Simulation summary

HSE06 predicts that CuCdF4 [I4/mcm] has a calculated band gap of 5.15 eV.
HSE06 gives chalcopyrite GeMgSb2 a calculated band gap of 1.00 eV.
r2SCAN+D4 predicts that Ti4Sb7Se17 [P3] has a calculated band gap of 0.00 eV.
r2SCAN+U+rVV10 predicts that MgNiCo5O12 [P1] has a calculated band gap of 1.40 eV.
SG4 gives tetragonal MnPd4Ti3 [#123] (biaxially strained by -0.8% in the (001) plane) a calculated band gap of 0.00 eV.
HSE06 predicts that tetragonal RuSb2Th [#129] has a calculated band gap of 0.00 eV.
GW (G0W0@r2SCAN) gives orthorhombic S2Sc2Te [#71] a calculated band gap of 1.99 eV.
r2SCAN+SOC gives monoclinic Ag3As2AuCsRb [#8] a calculated band gap of 0.86 eV.
r2SCAN predicts that monoclinic AgGaSTe [#9] has a calculated band gap of 1.06 eV.
r2SCAN+rVV10 predicts that tetragonal BBaRh [#129] has a calculated band gap of 0.00 eV.
TM predicts that tetragonal Ag6GaPt [#123] has a calculated band gap of 0.00 eV.
HSE06 predicts that C23H15NO [P-1] has a calculated band gap of 1.94 eV.
B3PW91 predicts that 3R-AgO2Sc has a calculated band gap of 3.89 eV. Measurements on it find an optical gap of 3.8 eV (powder, diffuse reflectance).
r2SCAN gives TaPd5Ag2 [I4/mmm] a calculated band gap of 0.00 eV.
HSE06 predicts that tetragonal ordered K0.5Na0.5LiSe [#99] (at the lattice parameters of KNaLi2S2) has a calculated band gap of 3.48 eV.
HSE06 gives the random-alloy phase of NixMg1−xMoO4 (x = 0.125) [#13] a calculated band gap of 3.75 eV.